| crystal | space group | system | method | remark | result | experiment |
|---|---|---|---|---|---|---|
| Sc6As3TeSe2 | C2/m | - | r²SCAN | - | unscreened plasma energy of free electrons 3.75 eV; least unscreened plasma energy over polarisations 3.07 eV; lowest plasmon 17.66 eV; sunlight absorbed by an opaque piece 61 %; daylight through a 10 nm film 51 %; width of hyperbolic range 0.00 eV | - |
| scheelite-type RbReO4 | - | (0 0 1) surface plane, outermost layer 2 O, subsurface RbRe, from the bulk band edges | r²SCAN | - | surface ionization energy 7.9 eV | - |
| Y2RuB10 | Pbam | - | r²SCAN | - | electrons per atom (filled shells, Y 4d) 1.6; band centre from the Fermi level (filled shells, Y 4d) -3.96 eV; electrons per atom (filled shells, Ru 4d) 7.1; band centre from the Fermi level (filled shells, Ru 4d) -2.78 eV; electrons per atom (filled shells, B 2p) 2.5; band centre from the Fermi level (filled shells, B 2p) -4.95 eV | - |
| BaZn2(PO4)2 | P21/c | - | r²SCAN | without LO-TO splitting | top optical phonon 1125 cm⁻¹ | - |
| gamma-MoC | P-6m2 | (10-10) in-plane biaxial strain of +3% | r²SCAN | - | lowest optical phonon at the zone centre (negative if imaginary) 418.7 cm⁻¹ | - |
| VSbF10 | P-1 | - | r2SCAN+rVV10 | - | quadrupole coupling size (Sb) 106 MHz; highest NQR line (Sb) 29.7 MHz | - |
| BiTeI | P2_1/m | missing bismuth atom, atomic chemical potentials pinned by the products of host decomposition | r2SCAN+rVV10 with HSE06 band edges | - | formation energy with Fermi level at valence band top (charge +1) 1.32 eV; formation energy with Fermi level at valence band top (charge 0) 2.28 eV; formation energy with Fermi level at valence band top (charge -1) 2.73 eV; formation energy with Fermi level at valence band top (charge -2) 3.98 eV; formation energy with Fermi level at valence band top (charge -3) 4.94 eV | - |
| Ti3O3N2 | Cm | - | r²SCAN | - | electron Frohlich coupling 1.48; electron polaron binding 135 meV; mean longitudinal polar phonon 90 meV | - |
| RbBaUO4 | I4mm | - | r2SCAN+U | - | mean electron mass 3.00 electron masses | - |
| WC-type VN | P-6m2 | - | r²SCAN | - | volume 8 Å³ per atom | VN (Fm-3m): volume = 8.82 Å³/atom (293 K, diffraction) |
| BaLaAgTeSe2 | Cmcm | - | r2SCAN+rVV10 | - | mean Bader charge (Ag) 0.04 e; mean Bader charge (Ba) 1.46 e; mean Bader charge (La) 1.81 e; mean Bader charge (Te) -0.97 e; mean Bader charge (Se) -1.17 e | - |
| K3Pd2H4 | Cmcm | - | r²SCAN | - | reflectance (450 nm) 14 %; reflectance (550 nm) 28 %; reflectance (633 nm) 37 %; reflectance (650 nm) 37 % | - |
| BaAlGe3 | Fmm2 | - | r²SCAN | - | shear modulus 26.8 GPa; Young's modulus 69.7 GPa; Poisson ratio 0.30; density 5.45 g/cm³; hydrostatic bulk modulus 58.3 GPa; universal anisotropy index 0.95 | - |
| Rb3KS2 | P-4m2 | - | r2SCAN+rVV10 | - | hole mass (in the ab plane) 6.2 m_e; hole mass (along c) 3.4 m_e | - |
| PtS2 | Pbca | - | r2SCAN+rVV10 | - | volume 20 Å³ per atom | PtS2 (P-3m1): volume = 18.26 Å³/atom (diffraction) |
| 4H-SiC | - | - | r²SCAN | - | specific heat at 300 K 0.669 J/(g K) | - |